{"formula": "Hg4S2SeTe", "sg": "Pmm2", "case": "As substituting for Se, 1 in 4", "xc": "DFT (PBEsol)", "ΔE_sub [eV]": 1.07}
{"formula": "Nb2SbO7F", "sg": "Cmmm", "xc": "r²SCAN+SOC", "spin-orbit-induced spin splitting in the valence band [meV]": 0.00, "spin-splitting parameter α of the valence band [eV Å]": 0.00, "spin splitting of the conduction band [meV]": 0.00, "conduction-band spin-splitting coefficient α [eV Å]": 0.00}
{"formula": "TiMnIrZn", "sg": "F-43m", "xc": "DFT (r2SCAN)", "nearest-neighbour bond length d(Mn–Zn) [Å]": 2.65, "nearest-neighbour bond length d(Ti–Ir) [Å]": 2.65, "nearest-neighbour bond length d(Ti–Mn) [Å]": 2.65}
{"formula": "CaHf3Zr2N6", "sg": "C2/m", "xc": "DFT (r2SCAN)", "absorptive part of the interband relative permittivity at 3 eV": 2.4, "absorptive part of the interband relative permittivity at 5 eV": 4.6}
{"formula": "Sr2La4As3N2", "sg": "I4/mmm", "xc": "r²SCAN+rVV10", "mean atoms-in-molecules (AIM) basin volume for Sr [Å³]": 21.7, "mean atoms-in-molecules (AIM) basin volume for La [Å³]": 22.2, "mean atoms-in-molecules (AIM) basin volume for As [Å³]": 42.3, "mean atoms-in-molecules (AIM) basin volume for N [Å³]": 17.5}
{"formula": "Mg2RhIr", "sg": "Fm-3m", "xc": "DFT (r2SCAN)", "Fermi-level DOS including spin-orbit effects [per eV per atom]": 0.64, "cohesive energy with SOC [eV/atom]": 4.13}
{"formula": "InRh4Se8", "sg": "F-43m", "xc": "DFT (r2SCAN)", "remark": "metallic, and in good metals electrons carry most of the heat", "B/G ratio": 5.11, "speed of sound (longitudinal) [km/s]": 3.56, "shear wave velocity [km/s]": 1.40, "average speed of sound [km/s]": 1.59, "Debye temperature θ_D [K]": 167, "amorphous limit of the lattice thermal conductivity [W m⁻¹ K⁻¹]": 0.44}
{"formula": "SrMn(PO4)2", "sg": "C2/m", "xc": "r²SCAN+U", "modulus of elasticity in shear [GPa]": 57.4, "Young's modulus (Y) [GPa]": 140, "lateral contraction ratio ν": 0.22, "theoretical density [g/cc]": 3.76, "bulk modulus [GPa]": 73.0, "universal anisotropic index": 0.74}
{"formula": "Mg3TcH7", "sg": "P63/mmc", "xc": "r²SCAN shifted to the HSE06 gap", "refractive index n (λ → ∞)": 2.12, "electronic part of the relative permittivity (ε_el)": 4.50, "real refractive index (589 nm)": 2.19, "long-wavelength birefringence": 0.035, "589 nm birefringence": 0.046, "Abbe no.": 23}
{"formula": "anhydrite III (CaSO4)", "sg": "P6222", "xc": "DFT (r2SCAN)", "modulus of elasticity in shear [GPa]": 37.4, "Young's modulus (Y) [GPa]": 94.4, "lateral contraction ratio ν": 0.26, "theoretical density [g/cc]": 2.55, "bulk modulus [GPa]": 65.5, "universal anisotropic index": 0.14, "measured": "density 2.5 g/cm³ (α-anhydrite III); CaSO4 (anhydrite, Cmcm): shear modulus 34 GPa, Young's modulus 87 GPa, Poisson's ratio 0.28 (isotropic polycrystalline average), bulk modulus 56.1 GPa (adiabatic)"}
{"formula": "CsCuZnSe2", "sg": "Cmme", "xc": "r²SCAN+rVV10 shifted to the HSE06 gap", "refractive index n (λ → ∞)": 2.25, "electronic part of the relative permittivity (ε_el)": 5.05, "real refractive index (589 nm)": 2.36, "long-wavelength birefringence": 0.099, "589 nm birefringence": 0.135, "Abbe no.": 15}
{"formula": "MgMnO2", "sg": "P21/m", "xc": "r²SCAN+U", "separation of the two highest valence bands in the VBM spin channel [eV]": 0.00}
{"formula": "RbAuF4", "sg": "I4/mcm", "xc": "DFT (r2SCAN)", "average volume per atom [Å³ per atom]": 18.9, "measured": "volume 18.86 Å³/atom (diffraction)"}
{"formula": "alpha-ZrF4", "xc": "DFT (r2SCAN)", "root-mean-square displacement of Zr along one axis at 298 K [Å]": 0.060, "root-mean-square displacement of F along one axis at 298 K [Å]": 0.095}
{"formula": "PtZn2Ga", "sg": "P63/mmc", "xc": "Ziman's formula (on r²SCAN's electron-phonon coupling, with PBEsol's spin-orbit correction)", "d ln ρ_e-ph/dT at T = 300 K (r2SCAN, SOC-corrected where applicable) [% per K]": 0.349}
{"formula": "BaHf4(PO4)6", "sg": "R-3", "xc": "DFT (r2SCAN)", "C11 [GPa]": 103, "C12 [GPa]": 12.6, "C13 [GPa]": 55.8, "C33 [GPa]": 162, "C44 [GPa]": 73.0, "C14 [GPa]": -14.6}
{"formula": "Eu4MgTi3O12", "sg": "P-1", "xc": "DFT (r2SCAN)", "magnetic moment [μB/atom]": 1.30}
{"formula": "MnCoGe", "sg": "P3m1", "case": "isolated Sn impurity", "xc": "DFT (r2SCAN)", "remark": "it replaces Ge; with a chemical potential of 0.0 eV for the replaced atom", "heat of solution ΔH_sol from the pure element [eV]": 0.79}
{"formula": "Ag2MgSnS4", "sg": "I-4", "xc": "DFT (r2SCAN)", "C11 [GPa]": 68.6, "C12 [GPa]": 51.4, "C13 [GPa]": 51.1, "C33 [GPa]": 67.3, "C44 [GPa]": 19.8, "C66 [GPa]": 23.3}
{"formula": "monoclinic ZrO2", "case": "Nb-vacancy pair (Nb_Zr–V_Zr)", "xc": "PBE0", "remark": "the host may rearrange around Nb_Zr–v_Zr(+1); the host may rearrange around Nb_Zr–v_Zr(0)", "ε(+/0) − E_v [eV]": 1.98}
{"formula": "LiMgGa4", "sg": "P-6m2", "xc": "DFT (r2SCAN)", "number of 4s electrons per gallium atom in filled states": 1.1, "occupied Ga 4s band center relative to the Fermi level [eV]": -6.53, "number of 4p electrons per gallium atom in filled states": 2.5, "occupied Ga 4p band center relative to the Fermi level [eV]": -3.03}
{"formula": "PbFCl-type CaHBr(001) deposited on tetragonal SnO2(100)", "xc": "r²SCAN+rVV10", "work of separation per unit area [J/m²]": 0.198, "minimum distance across the interface d_min [Å]": 3.08, "interface dipole barrier [eV]": -0.315}
{"formula": "Fm-3m InTe(111) on R-3m RbNdSe2(0001)", "xc": "r²SCAN+rVV10", "minimum distance across the interface d_min [Å]": 3.78, "interface dipole barrier [eV]": 2.87}
{"formula": "NaCuS", "sg": "Pnma", "case": "on the lattice of AgCuS", "xc": "DFT (PBEsol)", "mean NN distance [Å]": 2.451, "average Na-site bond length (2 nearest neighbors) [Å]": 2.907}
{"formula": "Y3Ga5TiO14", "sg": "P321", "case": "p-type transport", "xc": "r²SCAN+SOC", "max. power factor/τ (T = 300 K) [×10¹⁰ W/(m K² s)]": 9.1, "max. power factor/τ (T = 600 K) [×10¹⁰ W/(m K² s)]": 14, "max. power factor/τ (T = 900 K) [×10¹⁰ W/(m K² s)]": 18}
{"formula": "LaMg9Pd3", "sg": "C2/m", "xc": "DFT (r2SCAN)", "average volume per atom [Å³ per atom]": 20.5}
{"formula": "Nb5AlC2(001)", "sg": "Immm", "xc": "DFT (r2SCAN)", "work function φ [eV]": 4.26}
{"formula": "Ti7Ge", "sg": "Pm-3", "xc": "DFT (r2SCAN)", "remark": "without LO-TO splitting", "ω_max(Γ) [cm⁻¹]": 304}
{"formula": "CdSiAsP", "sg": "Cc", "case": "p-type transport", "xc": "HSE06+SOC", "Seebeck coefficient S at T = 600 K and doping concentration 1e+18 cm⁻³ [μV K⁻¹]": 550, "Seebeck coefficient S at T = 600 K and doping concentration 1e+19 cm⁻³ [μV K⁻¹]": 360, "Seebeck coefficient S at T = 600 K and doping concentration 1e+20 cm⁻³ [μV K⁻¹]": 212, "Seebeck coefficient S at T = 600 K and doping concentration 1e+21 cm⁻³ [μV K⁻¹]": 115}
{"formula": "La2Ag4Al5", "sg": "Fmmm", "xc": "DFT (r2SCAN)", "color coordinate L*": 81, "a* coordinate in CIELAB color space": -1, "b* value": 3, "CIE 1976 a,b chroma": 3}
{"formula": "cubic Y2O3", "sg": "Ia-3", "case": "F-vacancy pair (F_O–V_O)", "xc": "PBE0", "remark": "F_O–v_O(-1) has rearranged away from the named sites", "pairing energy (energy released on pairing) for (F_O–V_O)^- from F_O^- + V_O^0 [eV]": 0.05}
{"formula": "NaFe3Cl9", "sg": "Cc", "xc": "r²SCAN+U+rVV10", "E_hull [meV/atom]": 100, "theoretical density [g/cc]": 2.34}